Rb2Ra2S2O (Cm, no. 8) was studied in r2SCANh, where its volume per atom equals 38.4 Å3/atom.
Within GGA-PBEsol, Au4AgIn (C2/m, no. 12) is found to have a volume per atom of 17.5 Å3/atom.
Within r²SCAN, CrRh2Pt (P4/mmm, no. 123) is found to have a volume per atom of 14.0 Å3/atom.
Eu2RhH6 (Fm-3m, no. 225) was studied in r²SCAN, where its volume per atom equals 11.6 Å3/atom.
Rb3Mg2PuCl9 (P-3m1, no. 164) was studied in r2SCAN+rVV10, where its volume per atom equals 27.6 Å3/atom.
Within r²SCAN, CuAgGa2Se4 (I-4, no. 82) is found to have a volume per atom of 23.3 Å3/atom.
Within r²SCAN, K2CuCl2F2 (Cmce) is found to have a volume per atom of 20.1 Å3/atom.
Within HSE06+D3, B2BrI5 (Pm, no. 6) (at a pressure of 8 GPa) is found to have a volume per atom of 26.3 Å3/atom.
Within r²SCAN, lithium aluminum disulfide (I-42d, no. 122) is found to have a volume per atom of 19.8 Å3/atom.
tsumoite (bismuth monotelluride) was studied in optB86b-vdW, where its volume per atom equals 34.7 Å3/atom. Measurements on it find a volume of 33.89 Å³/atom (diffraction).
Within rMS-RPBEl, BaPb2Te3 (P-3m1, no. 164) is found to have a volume per atom of 38.2 Å3/atom.
silver chromium thiophosphate (R3, no. 146) was studied in r²SCAN, where its volume per atom equals 20.8 Å3/atom. In the lab, AgCrP2S6 (P2/c) shows a volume of 20.25 Å³/atom (293 K, diffraction).
4H-carborundum was studied in r²SCAN, where its volume per atom equals 10.3 Å3/atom. In experiments on SiC (R3m), the volume is 10.35 Å³/atom (diffraction).
Within r2SCAN+D3(BJ), C4H5N3O2 (P1, no. 1) (at a pressure of 4 GPa) is found to have a volume per atom of 7.9 Å3/atom. Experimentally, C4H5N3O2 (P1) at ambient pressure has a volume of 9.69 Å³/atom (105 K, diffraction).
Ag5Se2F2 (C2/m, no. 12) was studied in r²SCAN, where its volume per atom equals 19.1 Å3/atom.
Nb5Ge3C (P63/mcm) was studied in r²SCAN, where its volume per atom equals 15.3 Å3/atom.
Ba3FeBi2O9 (P-3m1, no. 164) (at a pressure of 1.5 GPa) was studied in GGA-PBEsol, where its volume per atom equals 14.6 Å3/atom.
Within MACE-MPA-0 (machine-learned potential), CsYRuH6 (F-43m, no. 216) is found to have a volume per atom of 12.4 Å3/atom.
Within r²SCAN, Ba6RhPdAu2 (R3, no. 146) is found to have a volume per atom of 41.0 Å3/atom.
BaSbO3 (C2/m, no. 12) (ε_[001] = +1.5%, uniaxial) was studied in GGA-PBEsol, where its volume per atom equals 15.1 Å3/atom.
MgCd3Te3Se (R3m, no. 160) was studied in SCAN, where its volume per atom equals 32.6 Å3/atom.
Li5NbO4 (P2/c, no. 13) was studied in r²SCAN, where its volume per atom equals 8.7 Å3/atom.
HgScAu2Si2 (P-6m2, no. 187) was studied in PET-OMAD-S (machine-learned potential), where its volume per atom equals 17.8 Å3/atom.
Cu2CrGeSe4 (I-42m, no. 121) ((001) in-plane biaxial strain of +3%) was studied in CHGNet 0.3.0 (machine-learned potential), where its volume per atom equals 23.0 Å3/atom.